Q: What does r2SCAN+rVV10 give for CsCmS₂ (space group R3̄m, No. 166)?
A: The splitting between the top valence band and the next same-spin band is 0.04 eV.

Task: estimate the GGA-PBEsol result for ScNb4Fe5 (space group P4/mmm).
Answer: net magnetic moment μ 0.29 Bohr magnetons per atom

Q: What does GGA-PBEsol give for CaRh3Si2 (space group P6/mmm)?
A: The D(E) averaged from about 0.2 eV below to about 0.2 eV above EF is 0.291 states/eV per atom.

Task: estimate the r²SCAN result for Y7Pt3 (space group P63mc).
Answer: number of 4d electrons per yttrium atom in filled states 2.0, yttrium 4d band centre (filled states only, Fermi level at zero) -1.82 eV, number of 5d electrons per platinum atom in filled states 9.0 and platinum 5d band centre (filled states only, Fermi level at zero) -3.74 eV

Task: estimate the r²SCAN result for orthorhombic NiGe (space group Pnma).
Answer: Δa/a (%) per 1% ΔV/V 0.19, percentage b-axis strain at 1% volumetric strain 0.35 and percentage lattice strain Δc/c at 1% volume dilatation 0.46

Task: estimate the r2SCAN+rVV10 result for HfPu₂Sr₃As₆ (space group C2/m, No. 12).
Answer: average Bader charge of Sr 1.41 e, average Bader charge of Pu 1.60 e, average Bader charge of Hf 1.89 e and average Bader charge of As -1.55 e

Task: estimate the r²SCAN result for Co3Pd (space group P63/mmc).
Answer: CIE L* 87, colour parameter a* -1, b* coordinate in CIELAB colour space 2 and CIELAB chroma C* 2

Q: What does r2SCAN+U give for Ta₂TiSr₃O₉ (space group C2/m, No. 12)?
A: The calculated band gap including spin-orbit coupling is 0.00 eV.

Task: estimate the r²SCAN result for GaZnHf₆ (space group P4/mmm, No. 123).
Answer: average Bader volume of Hf 19.1 Å^3, average Bader volume of Zn 20.7 Å^3 and average Bader volume of Ga 22.7 Å^3

Q: What does r2SCAN+rVV10 give for the (210) surface of Ca2SiSe4 (space group Pnma)?
A: The surface energy γ is 0.65 J/m^2.

Task: estimate the PBEsol+D3(BJ) result for AlCs₂Br₅ (space group P4/mmm, No. 123) (remark: without LO-TO splitting).
Answer: ω_max(Γ) 317 cm-1

Task: estimate the r²SCAN result for Rh₂BaSb₂ (space group P4/nmm, No. 129).
Answer: density ρ 8.39 g cm⁻³

Q: What does r²SCAN give for ZrTi2Co2 (space group Cmc21)?
A: The atomic volume is 15.6 A^3/atom.

Q: What does r²SCAN give for the (100) surface of Pt8Al21 (space group I41/a) (ending in Al over Al and Al)?
A: The E_vac − EF is 4.17 eV.

Q: What does r2SCAN+rVV10 give for C₂₄H₃₂Lu₂O₂₂ (space group P1̄, No. 2)?
A: The formation energy per atom is -0.88 eV atom⁻¹.

Q: What does r2SCAN+D3(BJ) give for YTeI (space group Pmmn, No. 59)?
A: The atomic volume is 38.3 A^3/atom.

Task: estimate the phonons alone in PBEsol, with the spins held in order, at 300 K result for ZnPd₅Mn₂ (space group Pbam, No. 55).
Answer: phonon-limited electron mean free path at 300 K 42.6 nm and phonon-limited electrical resistivity at 300 K 5.15 μΩ cm

Q: What does optB88-vdW give for a sheet of HgGaTeI (space group P3m1) (1 layer) (remark: doubtful)?
A: The surface EA is 3.93 eV.

Q: What does r²SCAN give for AlB2-type vanadium diboride (space group P6/mmm, No. 191)?
A: The incompressibility is 297 GPa.
Experiment gives it a bulk modulus of 286 GPa.

Task: estimate the r²SCAN result for strontium zinc oxide (SrZnO₂) (space group R3̄m, No. 166).
Answer: convex hull distance ΔE_hull 138 meV/atom, E_coh 4.42 eV atom⁻¹ and density ρ 4.10 g cm⁻³

Task: estimate the r2SCAN+rVV10 with HSE06 band edges result for the interface between AgMg(110) and orthorhombic perovskite-type LaScO₃(100).
Answer: Schottky barrier to the conduction band 1.49 eV

Task: estimate the r2SCAN+U result for clinopyroxene FeCaSi₂O₆.
Answer: EFG tensor eigenvalue Vzz for Si -4.56 ×10²¹ V/m² and electric field gradient asymmetry η at the silicon nucleus 0.49

Task: estimate the r2SCAN+rVV10 result for GeSSe (space group Ima2, No. 46).
Answer: directional harmonic mean hole mass ⟨1/mh*⟩⁻¹ 1.772 m_0

Q: What does r²SCAN give for VGaMn₃Se₈ (space group R3m, No. 160) (at 300 K) (remark: metallic, and in good metals electrons carry most of the heat; the lattice part leaves out scattering by electrons, so may be too high)?
A: The phononic part of the thermal conductivity is 1.9 W/(m·K), the lattice thermal conductivity without isotope scattering is 1.9 W/(m·K), the phonon thermal conductivity for a grain size of 100 nm is 1.2 W/(m·K), the thermal diffusivity due to phonons is 1.0 mm²/s, the isochoric volumetric heat capacity is 1.77 MJ/(m³ K) and the mode-heat-capacity-weighted average anharmonic linewidth as a percentage of frequency is 3.0.

Q: What does r2SCAN+rVV10 give for boron nitride (BN) (space group P6̄m2, No. 187)?
A: The bandgap pressure coefficient αP is -13.4 meV/GPa, the calculated band gap volume deformation potential is 0.48 eV, the calculated logarithmic volume derivative of the minimum direct bandgap is 1.49 eV and the bulk modulus B is 35.7 GPa.
In the lab, BN (P63/mmc) shows a pressure slope of the gap of -36 meV/GPa (for the indirect gap, from the optical absorption edge). In the lab, BN (zincblende, F-43m) shows a bulk modulus of 382 GPa (angle-dispersive XRD).

Q: What does TPSS give for Cu₂Ag₂Pt₃ (space group I4mm, No. 107)?
A: The D(E) averaged from about 0.2 eV below to about 0.2 eV above EF is 0.642 states/eV per atom.

Task: estimate the r2SCAN+U result for CoLa₂GeO₆ (space group R3̄, No. 148).
Answer: average Bader volume of La 17.4 Å^3, average Bader volume of Co 8.5 Å^3, average Bader volume of Ge 5.9 Å^3 and average Bader volume of O 11.7 Å^3

Q: What does r2SCAN + SOC give for Sc3Fe7Co2 (space group R-3m)?
A: The μ₀M_spin is 1.22 T.

Q: What does r2SCAN+rVV10 give for Rb2LiTlTe2 (space group Ibam)?
A: The n-type DOS effective mass is 2.0 m_0, the conduction band effective density of states Nc at 300 K is 7.2e+19 cm⁻³, the energy of the next conduction band above the lowest one is 0.18 eV, the effective mass of holes is 1.3 m_0, the mdh* is 3.8 m_0 and the VB effective density of states at 300 K is 1.8e+20 cm⁻³.

Q: What does r²SCAN give for MnVC (space group Pna2₁, No. 33)?
A: The calculated electronic band gap is 0.00 eV.

Task: estimate the r2SCAN+U result for Sr6Co3ScO12 (space group P1).
Answer: G-modulus 67.4 GPa, Young modulus 173 GPa, negative ratio of transverse to axial strain 0.28, density ρ 5.52 g cm⁻³, bulk modulus B 130 GPa and A^U 0.51

Task: estimate the Meep, on r2SCAN result for ZnTi₄O₂ (space group Cmcm, No. 63) (gap: HSE06, wavelength: 193, period: 100, width: 30, height: 150).
Answer: wire-grid polarisation extinction ratio for 193 nm light 10.0 dB and transmission of the wire grid at 193 nm 22 %